Calculated properties

monoclinic lanthanum pentaphosphide in P2₁/m, holes
functional: r2SCAN + SOC
remark: The undoped crystal's own electrons and holes change the coefficient by 10 μV/K or more up to 10¹⁸ per cm³ at 300 K, up to 10¹⁹ at 600 K and up to 10²⁰ at 900 K, and the second set's often at heavier doping and lower temperature too. Those values, of which some even have their sign reversed, hang on the gap, and on giving electrons and holes the same relaxation time. r2SCAN usually makes a gap too narrow. HSE06 gives these bands a gap of 0.61 eV
thermoelectric power at 900 K and a carrier density of 1e+18 cm⁻³: -36 uV/K
thermoelectric power at 900 K and a carrier density of 1e+19 cm⁻³: 14 uV/K
thermoelectric power at 900 K and a carrier density of 1e+20 cm⁻³: 214 uV/K
thermoelectric power at 900 K and a carrier density of 1e+21 cm⁻³: 95 uV/K

rhombohedral iridium(III) fluoride in R-3c, point defect Liᵢ
functional: r2SCAN with HSE06 band edges
remark: further charges may be stable
number of unpaired electrons in the +1 charge state: 0.00
number of unpaired electrons in the 0 charge state: 1

hexagonal DyRhSn in P-62m
functional: DFT (r2SCAN)
interband ε2 at 3 eV: 15
interband ε2 at 5 eV: 9.4

Pd₅B₂(100) [C2/c] on top of PbF₂(111) [Fm-3m]
functional: r2SCAN+rVV10
remark: this method failed a lab check: work of separation
work of separation (WoS): 0.87 J/m^2

CsNaLiNiO2 in I-4m2
functional: DFT (PBEsol)
crystallographic density Dx: 4.405 g/cm³
average nearest-neighbour interatomic distance: 2.168 angstrom
cell length a: 4.446 angstrom
unit cell dimension c: 9.671 angstrom
average distance from the Cs site to its 22 nearest neighbors: 3.356 angstrom

orthorhombic Bi₃IrO₇ in Cmcm
functional: DFT (r2SCAN)
6s-projected electron count per Bi site in the occupied bands: 1.8
centroid of the occupied Bi 6s PDOS (EF = 0): -9.26 eV
6p-projected electron count per Bi site in the occupied bands: 1.3
centroid of the occupied Bi 6p PDOS (EF = 0): -4.88 eV
5d-projected electron count per Ir site in the occupied bands: 6.5
centroid of the occupied Ir 5d PDOS (EF = 0): -3.89 eV

tetragonal KMnBrCl₂ in P4/mmm
functional: r2SCAN+U+rVV10 shifted to the HSE06 gap
ordinary refractive index at 589 nm: 1.80
refractive index for 589 nm light polarised parallel to the c-axis: 1.84

MgZn2-type YTc₂
functional: DFT (r2SCAN)
interband ε2 at 0.5 eV: 101
interband ε2 at 0.75 eV: 84
interband ε2 at 1 eV: 66
interband ε2 at 1.25 eV: 50
interband ε2 at 1.5 eV: 42
interband ε2 at 2 eV: 28

triclinic tantalum dinitride in P-1
functional: DFT (r2SCAN)
crystallographic density Dx: 7.70 g/cm³
E_compound − E_competing phases: 55 meV atom⁻¹
E_coh: 6.92 eV/atom

half-Heusler HfIrSb
functional: hybrid DFT (HSE06)
calculated VBM–CBM gap: 1.66 eV

rhombohedral Sn₂Cd₃STe₄ in R3m
functional: AM05
remark: doubtful: the gap is so narrow that the bands may be crossed or inverted
calculated lowest direct bandgap: 1.120 eV

hexagonal Am(OH)₃ in P6₃/m
functional: DFT (r2SCAN)
magnetic moment: 0.00 μ_B/atom

tetragonal Ti₅Ir in P4/mmm
functional: PET-OMat-S (machine-learned potential)
isotropic shear modulus μ (Hill approximation): 51.87 GPa
modulus of elasticity (Hill average): 136.6 GPa
c11: 197.7 GPa
c12: 81.90 GPa
c13: 103.9 GPa
c33: 145.3 GPa

orthorhombic V₆MnFe₅ in Immm
functional: DFT (r2SCAN)
elastic tensor component C44: 99.8 GPa
elastic tensor component C55: 93.6 GPa
elastic tensor component C66: 99.2 GPa

tetragonal La₂Pd₃ZnAs₄ in P-4m2
functional: DFT (r2SCAN)
unscreened free-electron (Drude) plasma energy: 3.19 eV
unscreened plasma energy (minimum over polarisation directions): 2.12 eV
lowest bulk plasmon energy: 14.55 eV
solar absorptance αs (opaque): 47 %
visible light transmittance of a 10 nm film: 27 %
width of the hyperbolic region: 0.00 eV

monoclinic C₁₀H₁₆MnO₉S in P2₁
functional: r2SCAN+rVV10
calculated smallest valence-to-conduction band separation at the same k-point: 2.94 eV

monoclinic LiBa₂AlS₄ in P2₁/m, electrons in the conduction band
functional: HSE06 + SOC
thermoelectric power at 600 K and a carrier density of 1e+18 cm⁻³: -499 uV/K
thermoelectric power at 600 K and a carrier density of 1e+19 cm⁻³: -303 uV/K
thermoelectric power at 600 K and a carrier density of 1e+20 cm⁻³: -128 uV/K

orthorhombic mercury(II) sulfide in Pmmn
functional: r2SCAN+rVV10
slope of Eg versus pressure: -61.3 meV/GPa
calculated volumetric deformation potential of the energy gap: 1.39 eV
calculated direct band gap deformation potential ∂Eg,dir/∂ln V: 1.39 eV
bulk modulus −V(∂P/∂V): 22.6 GPa
measured: HgS (P3221): bulk modulus = 19.4 GPa (powder, high-pressure X-ray diffraction to 20 GPa)

ZrNi2Zn3 in P6/mmm
functional: PET-OMat-S (machine-learned potential)
average volume per atom: 14.4 Å3/atom

Na2Ga2GeO6 in C2/m, Na vacancy
functional: r2SCAN with HSE06 band edges
remark: further charges may be stable
number of unpaired electrons in the 0 charge state: 1
number of unpaired electrons in the -1 charge state: 0.00

orthorhombic LaOsAl₄ in Pmma, ε_biax = +1.2% in the (010) plane
functional: DFT (PBEsol)
average volume per atom: 19.3 Å3/atom

δ-Pd₂Al₃, 300 K
functional: DFT (r2SCAN)
median free path ℓ of the phonons that carry heat: 77 nm
median group velocity of heat-carrying phonons: 3.3 km/s
median phonon lifetime (heat-carrying modes): 21 ps

monoclinic gallium sesquioxide, point defect Al(Ga)
functional: hybrid DFT (HSE06)
total spin moment for q = 0: 0 Bohr magnetons

orthorhombic aluminium antimonate in Cmmm
functional: DFT (PBEsol)
formation energy: -2.22 eV/atom